Calculated properties

Li4SnS4 in I-4, compare: structure
functional: LDA against the same structure
energy in LDA above the lower structure in its try's report: 52 meV per atom

Zr2Ag in I4/mmm
functional: r2SCAN
volume: 21.3 Å³ per atom
expt.: volume 21.08 Å³/atom (diffraction)

Hf2RbAsS3 in Cm, monoclinic
functional: r2SCAN+rVV10
density: 5.40 g/cm³
cohesive energy: 5.35 eV/atom

Rb6Te2O3F2 in R3m, rhombohedral
functional: an optimally tuned hybrid with spin-orbit coupling
calculated band gap: 4.23 eV

cubic TiSrO3 in Pm-3m, cubic, at 10 GPa
functional: PBEsol
mean electronic relative permittivity: 6.282
long-wavelength refractive index (mean over directions): 2.506
birefringence (extraordinary less ordinary index): 0.000
expt.: TiSrO3 (Pm-3m) at ambient pressure: refractive index 2.49; TiSrO3 (cubic perovskite, Pm-3m) at ambient pressure: electronic permittivity 5.1 (single crystal, ellipsometry); TiSrO3 (phase not stated) at ambient pressure: size of the birefringence 0.001 (single crystal, 99% 18O-substituted, ferroelectric, approximate low-temperature maximum, zero field, rotating analyzer)

InSb3Se3Te3 in Cm, monoclinic, 2D form, 2 layers
functional: MACE-MPA-0+D3(BJ) (machine-learned potential)
cleavage energy: 0.42 J/m²

ε-Ti2N in P42/mnm, +2.4% uniaxial strain along [110]
functional: r2SCAN
volume: 12.5 Å³ per atom
expt.: unstrained Ti2N (P42/mnm): volume 12.37 Å³/atom (diffraction)

Fe2Ge in P6/mmm, hexagonal
functional: r2SCAN
density: 6.94 g/cm³
cohesive energy: 4.16 eV/atom
states at Fermi level: 0.585 per eV per atom

AlOsY in Pnma, orthorhombic, no spin
functional: r2SCAN
density: 8.83 g/cm³
cohesive energy: 5.75 eV/atom
states at Fermi level: 0.63 per eV per atom

NaYC2O6 in P-31c, trigonal
functional: HSE06
calculated band gap: 6.23 eV

Au2KRbTe2 in Pmma, orthorhombic
functional: r2SCAN+rVV10
net moment: 0.00 μB per atom

RbTlCl2 in Fm-3m
functional: r2SCAN+rVV10
static permittivity: 16.2

VRbN2 in P4/nmm, tetragonal
functional: r2SCAN+rVV10
bulk modulus: 76 GPa

MnSrP2 in P2_1/m, monoclinic
functional: r2SCAN
largest atomic moment: 3.63 μB
magnetisation: 0.00 T
size of the spin polarisation at Fermi level: 0.0 %
lead of parallel spins over the best other order: -551 meV per magnetic atom

Re2ThLi2O7 in I4/mmm, tetragonal
functional: r2SCAN
density: 8.53 g/cm³
energy above competing phases: 259 meV/atom
cohesive energy: 5.85 eV/atom

LiRbSe in P4/nmm, tetragonal, on the lattice of RbLiS
functional: LDA
calculated smallest direct gap: 2.705 eV

Tl4Dy5 in Cmce, orthorhombic
functional: PBE
energy of formation: -0.32 eV per atom

MnNpB4 in Cmmm, orthorhombic
functional: r2SCAN
density: 9.44 g/cm³
cohesive energy: 5.96 eV/atom

Mo3Se2I2 in P-1, no spin
functional: r2SCAN
density: 6.62 g/cm³
cohesive energy: 4.02 eV/atom

Rh2As in Pnma, orthorhombic, compare: structure
functional: PBEsol
volume in PBEsol: 14.04 Å³ per atom
formation energy in PBEsol: -0.402 eV per atom

half-Heusler ZnLiAs, -2% biaxial strain in the (001) plane
functional: HSE06@PBE
calculated smallest direct gap: 1.647 eV
expt.: unstrained ZnLiAs (F-43m): band gap 1.51 eV (300 K, optical absorption edge)

UBaO4 in R-3m, rhombohedral
functional: r2SCAN+rVV10
density: 8.21 g/cm³
energy above competing phases: 64 meV/atom
cohesive energy: 6.69 eV/atom
expt.: UBaO4 (orthorhombic, Pbcm): density 7.56 g/cm³ (298 K)

tetragonal InLiO2, +2% biaxial strain in the (001) plane, other dimensions held
functional: PBEsol
mean distance to the nearest neighbour: 2.179 Å
shortest distance from In to its first shell of neighbours: 2.167 Å
longest distance from In to its first shell of neighbours: 2.218 Å

Cs2GeCl6 in Fm-3m
functional: G₀W₀@r2SCAN, before the exciton
calculated band gap by G0W0, before the exciton: 5.02 eV

rutile ZnF2 in P4_2/mnm, tetragonal, +3% biaxial strain in the (001) plane
functional: PBEsol
lowest optical phonon at the zone centre (negative if imaginary): 76.22 cm⁻¹
mean lattice thermal conductivity at 300 K: 6.096 W/(m K)
lattice thermal conductivity across the c axis at 300 K: 4.919 W/(m K)
lattice thermal conductivity along the c axis at 300 K: 8.451 W/(m K)
mean lattice thermal conductivity at 300 K with a single isotope of each element: 6.149 W/(m K)

hcp Cd in P6_3/mmc, hexagonal, +1.6% uniaxial strain along [0001], other dimensions held
functional: PET-OMat-S (machine-learned potential)
remark: doubtful: it relaxed to a cell whose proportions differ from the given one's by over 8%
lowest optical phonon at the zone centre (negative if imaginary): 28.07 cm⁻¹

Sc3TcAg2 in P4/mmm
functional: r2SCAN
net moment: 0.00 μB per atom

B1 BaSe, +1.5% biaxial strain in the (001) plane
functional: PBEsol
longitudinal speed of sound in a polycrystal: 3.623 km/s
transverse speed of sound in a polycrystal: 2.109 km/s
elastic Debye temperature: 210.6 K

TlCuZrTe3 in Cmcm
functional: r2SCAN+rVV10
shear modulus: 20 GPa
Young's modulus: 51 GPa

BiLiPoI2 in R3m, rhombohedral
functional: optB86b-vdW
calculated least direct gap: 0.92 eV

Cs2AgCuBr6 in Fm-3m
functional: r2SCAN+rVV10
net moment: 0.00 μB per atom

nickeline (NiAs) in P6_3/mmc, hexagonal
functional: PBEsol
bulk modulus: 155 GPa